Computed values

Compound  Symmetry  System  measured  Theory  Remark  Result
NaBS2 (sodium metathioborate)  R-3c  -  -  DFT (r2SCAN)  -  rms displacement along one axis at 298 K (Na) 0.198 Å; rms displacement along one axis at 298 K (B) 0.140 Å; rms displacement along one axis at 298 K (S) 0.159 Å
perovskite TlCrO3  -  -  -  r2SCAN+U  -  hole mass (along c) 2.3 m_e; hole mass (along a) 3.0 m_e; hole mass (along b) 4.8 m_e
Ba2GeTe2S2  P21/m  -  -  r2SCAN+rVV10  -  quadrupole coupling size (S) 22.2 MHz; highest NQR line (S) 11.1 MHz
V2MnPd9  P4/mmm  -  -  DFT (r2SCAN)  -  bulk modulus 174 GPa
BaZnOSe  Cmcm  -  -  DFT (r2SCAN)  -  theoretical band gap 2.41 eV
AgScS2  P-3m1  Sr on Ag's site  -  hybrid DFT (HSE06)  further charges may be stable  transition level above valence band (+1/0) 1.92 eV; transition level below conduction band (+1/0) 0.01 eV
tetragonal thallium indium diselenide  I4/mcm  -  volume 27.77 Å³/atom (diffraction)  BLYP  -  volume 33.4 Å³/atom
GaAlP2  I-42d  Al vacancy  -  hybrid DFT (HSE06)  -  transition level above valence band (+3/+1) 0.68 eV; transition level below conduction band (+3/+1) 1.61 eV; transition level above valence band (+1/-2) 1.24 eV; transition level below conduction band (+1/-2) 1.04 eV; transition level above valence band (-2/-3) 1.60 eV; transition level below conduction band (-2/-3) 0.68 eV
LaY5Au6  Cmmm  -  -  DFT (r2SCAN)  -  states at the Fermi level 0.60 per eV per atom
Mg6Zn2Sn  Immm  recoil-free γ-ray resonance absorption by tin-119  -  DFT (r2SCAN)  -  mean isomer shift against CaSnO3 or SnO2 2.14 mm/s
ZrNb2Ga4  I4/mmm  -  -  DFT (r2SCAN)  -  unscreened plasma energy of free electrons 2.49 eV; lowest plasmon 16.65 eV; sunlight absorbed by an opaque piece 45 %; daylight through a 10 nm film 25 %; width of hyperbolic range 0.00 eV; mean interband ε2 from 800 to 2500 nm 40
Ga6PSb5  Pmmm  -  -  hybrid DFT (HSE06)  doubtful: it includes the strain energy of another functional's geometry  energy of formation 0.19 eV/atom
Pd6Ag5Zn  P4/mmm  -  -  DFT (r2SCAN)  -  density 10.96 g/cm³; energy above competing phases 13 meV/atom; cohesive energy 3.52 eV/atom; states at Fermi level 0.34 per eV per atom
ordered TiSe0.5S1.5  R-3m  -  -  r2SCAN+rVV10  -  bulk over shear modulus 1.95; longitudinal sound speed 4.21 km/s; transverse sound speed 2.32 km/s; mean sound speed 2.59 km/s; Debye temperature 281 K; minimum lattice thermal conductivity 0.65 W/(m K)
Zr2ZnB2  Cmmm  -  -  DFT (r2SCAN)  -  interband ε2 (3 eV) 15; interband ε2 (5 eV) 9.3
MnFeAl12 (011) surface  Amm2  top layer Al, then 2 Al, 2 Al, Al and Mn and, on the other side, top layer Al, then 2 Al, 2 Al, Al and Fe  -  DFT (r2SCAN)  -  mean surface energy 1.35 J/m²; mean tensile surface stress averaged over directions 1.3 N/m
LaCu2  P6/mmm  -  volume 20.81 Å³/atom (diffraction)  optB88-vdW  -  volume 20.8 Å³/atom
Cr3ReFe2Al2  Fmmm  -  -  SevenNet-0 (machine-learned potential)  -  volume 12.2 Å³/atom
CaY5P2S4  P-3m1  -  -  DFT (r2SCAN)  -  bulk modulus 87 GPa
ordered BaMg2Sn1.5Ge0.5  P-4m2  -  -  DFT (r2SCAN)  -  permittivity at 633 nm (ε1) 11; permittivity at 633 nm (ε2) 12
NbBAsO  P4/nmm  -  -  DFT (PBEsol)  -  energy of formation -0.29 eV/atom
CsRhS2  R3m  -  -  optB88-vdW  -  elastic constant C13 39.50 GPa; elastic constant C33 112.5 GPa; elastic constant C44 31.91 GPa; Poisson's ratio (Hill average) 0.275; longitudinal speed of sound in a polycrystal 4.629 km/s; transverse speed of sound in a polycrystal 2.579 km/s
Cs2NdTmSe4  P2/m  -  -  r2SCAN+rVV10 shifted to the HSE06 gap  -  refractive index at long wavelengths 2.29; electronic permittivity 5.25; refractive index at 589 nm 2.45; birefringence at long wavelengths 0.083; birefringence at 589 nm 0.118; onset of direct absorption at 1 per μm 3.08 eV
LaVI5O16  P2_1/c  -  -  DFT (PBE)  -  lattice constant a 7.653 Å; lattice constant b 18.397 Å; lattice constant c 12.819 Å; cell angle β 124.30 degrees
BaZn2Ge2  I4/mmm  -  -  DFT (r2SCAN)  -  plasma frequency 3.35 eV; rms Fermi velocity 7.93 ×10⁵ m/s; resistivity times mean free path 36.3 ×10⁻¹⁶ Ω m²; lowest plasma frequency 2.67 eV; highest plasma frequency 3.64 eV; resistivity times mean free path along best axis 32.0 ×10⁻¹⁶ Ω m²
TlZr2TaO8  Cmmm  -  -  r2SCAN shifted to the HSE06 gap  -  refractive index at long wavelengths 2.16; electronic permittivity 4.65; refractive index at 589 nm 2.22; birefringence at long wavelengths 0.116; birefringence at 589 nm 0.128; Abbe number 25
PbTeO3  P41  (110) surface, ending in half a plane of Pb2Te2 over 2 O, from the bulk band edges  -  DFT (r2SCAN)  -  surface electron affinity 2.79 eV
Ag2Zn  C2/c  -  -  DFT (r2SCAN)  -  mean Bader charge (Ag) -0.15 e; mean Bader charge (Zn) 0.29 e
BaAu2HfSe4  I222  -  -  PET-OMAD-S (machine-learned potential)  -  bulk modulus 33 GPa
27R-SiC  R3m  N on C's site, site 3a at 0 0 0.47, in the growth that favours it most  -  r2SCAN with HSE06 band edges  -  formation energy with Fermi level at valence band top (charge +1) -1.26 eV; formation energy with Fermi level at valence band top (charge 0) 1.61 eV
BeAg2SnTe4  I-4  -  -  hybrid DFT (HSE06)  -  energy of formation -0.30 eV/atom
sodalite-type tetracalcium trialuminate  -  substitutional nitrogen on the oxygen site (NO), 24g (0.14, 0.14, 0.41)  -  r2SCAN with HSE06 band edges  -  transition level above valence band (0/-1) 3.43 eV; transition level below conduction band (0/-1) 2.13 eV